formula; symmetry; case; functional; remark; result; lab value
Zn-doped GaSe (10^17.75 cm⁻³) grown at 650 °C with an anion share of 1; -; -; VASP (PBEsol with hybrid band edges); -; "common logarithm of the number of holes per cubic centimeter 15.94; thermal ionisation energy of the acceptor 0.239 eV; dopant supersaturation 0.259 eV"; -
CuCr2O7; C2/c; -; r²SCAN; -; computed minimum direct energy gap 0.96 eV; -
Li2MnCoAs2; P-4m2; (001) surface, slab thickness = 18.7 Å; GGA-PBEsol; doubtful; "electronic DOS in a window of about ±0.2 eV centered on the Fermi energy 0.591 states/eV per atom; spin polarization P close to the Fermi level -14.01 %; maximum local spin moment 2.382 μ_B"; -
Mo2PtCu; P4mm; -; GGA-PBEsol; -; wavenumber of the lowest-lying optical phonon at the Brillouin zone centre (negative if imaginary) 104.5 cm-1; -
MoSiC2; P-4m2; -; r²SCAN; -; formation energy from the elements 0.20 eV/atom; -
CdZnP2S6; R3; -; r²SCAN+rVV10, averaged at 300 K; -; mean hole effective mass mh* 1.10 m₀; -
Cs2BiTaO6; Fm-3m; -; r²SCAN; -; net spin moment 0.00 μ_B/atom; -
BaRhPb; P4/nmm; (001) surface; GGA-PBE; -; surface energy γ 0.18 J m⁻²; -
ZrCu2Hg; Fm-3m; -; PBEsol with the coupling to phonons; -; electronic specific heat coefficient γ 4.73 mJ/(mol K²); -
BaSrMn2O6; P-6m2; -1.2% strain applied along the [1-100] axis; GGA-PBE; not the ground state; "maximum local spin moment 2.720 μ_B; E_strained − E_unstrained 0.883 meV per atom; σ_uniaxial (tensile > 0) -1.539 GPa"; -
RbAg3O2; Cmme; -; r²SCAN; -; net spin moment 0.00 μ_B/atom; -
Cs3AgO; P63/mmc; -; HSE; -; "computed minimum direct energy gap 2.22 eV; density 3.93 g/cm³; energy above the lowest-energy combination of other phases 19 meV per atom"; -
AlB2-type YB2; -; -; r²SCAN; -; average volume per atom 12.1 Å^3/atom; volume 11.98 Å³/atom (diffraction)
Rb2BaCdF6; P21; -; r²SCAN; -; net spin moment 0.00 μ_B/atom; -
B2 RbH; -; -; HSE; -; computed Eg 3.38 eV; RbH (Fm-3m): band gap 4.91 eV (powder, optical transmission)
ScCuGe; R3m; -; r²SCAN; -; compression modulus 109 GPa; -
C15 HfZn2; -; -; r²SCAN; -; average volume per atom 16.1 Å^3/atom; volume 16.34 Å³/atom (diffraction)
C4S6; P21/c; -; HSE; -; computed Eg 2.37 eV; -
Ti2VCN2; I4/mmm; -; r²SCAN; -; wavenumber of the lowest-lying optical phonon at the Brillouin zone centre (negative if imaginary) 227.5 cm-1; -
LiBaSb; Pnma; -; HSE06+D3; -; computed Eg 0.94 eV; -
ZnO grown in a hydrogen ambient (10^0 bar, 1000 °C, anion share 1) with Na at a doping level of 10^15.3 cm⁻³ and given a post-growth anneal at 900 °C; -; -; our DFT code (r²SCAN); hydrogen from H2 or its compound with the anion, whichever gives it the lower chemical potential; "EF at room temperature 0.265 eV; thermal ionisation energy of the acceptor 0.234 eV; decimal logarithm of the solubility in atoms per cubic centimetre 20.62; dopant supersaturation -1.89 eV"; -
HfTiNbN3; I4mm; -; r²SCAN; -; electronic DOS in a window of about ±0.2 eV centered on the Fermi energy 0.312 states/eV per atom; -
La3Mg; P4/mmm; -; GGA-PBE; -; compression modulus 28 GPa; -
orthorhombic CaTiO3; -; -; r²SCAN+U, harmonic; -; "lowest ω_opt(Γ) (r2SCAN+U, < 0 if imaginary) 94 cm-1; r2SCAN+U wavenumber of the highest optical mode at Γ excluding the non-analytical term 811 cm-1; lowest phonon frequency at cell-doubling wave vectors (r2SCAN+U, negative if imaginary) 87 cm-1; wavenumber of the largest imaginary mode at the r²SCAN+U level (written as negative, 0 if absent) 0 cm-1; maximum phonon frequency ω_max calculated with r²SCAN+U 811 cm-1; ⟨ωph⟩ (r2SCAN+U) 348 cm-1"; -
ScMn2AlC; P4/mmm; -; GGA-PBEsol; -; net spin moment 0.48 μ_B/atom; -
Cs2CoMnF6; I4/mmm; transition: Curie; r²SCAN+rVV10 fit to orders, Monte Carlo; -; Curie temperature from energy mapping 161 K; Cs2CoMnF6 (12R, R-3m): Curie temperature 53 K
Cs4WTeO6; P3; -; GGA-PBE; -; hole effective mass (harmonic mean over directions) 1.811 m₀; -
Li2HfO3; C2/m; -; r²SCAN; -; "density 6.57 g/cm³; energy above the lowest-energy combination of other phases 33 meV per atom; cohesive energy 5.98 eV/atom"; Li2HfO3 (Cc): density 6.54 g/cm³ (directly measured, not X-ray density)
zinc-blende CdTe; -; ε = -3% along [111], all other strain components zero; GW (G0W0@PBE); -; computed Eg 1.39 eV; unstrained CdTe (zinc blende, F-43m): band gap 1.5 eV
Ca2CdSb2; Pnma; -; GGA-PBE; -; "density 4.79 g/cm³; energy above the lowest-energy combination of other phases -49 meV per atom; cohesive energy 2.79 eV/atom"; -
Zr2Fe3Sn; R-3m; -; GGA-PBE; -; "density 7.98 g/cm³; energy above the lowest-energy combination of other phases 76 meV per atom; cohesive energy 5.31 eV/atom; Fermi-level density of states 0.49 per eV per atom"; -
PtGe2; Fm-3m; -; r²SCAN; -; "photon-energy span of the hyperbolic band 0.00 eV; metric chroma (C*) 4; CIELAB L* 78; colour coordinate a* -2; b* component in CIE L*a*b* color space -4; smallest eigenvalue of the plasma frequency tensor 6.23 eV"; -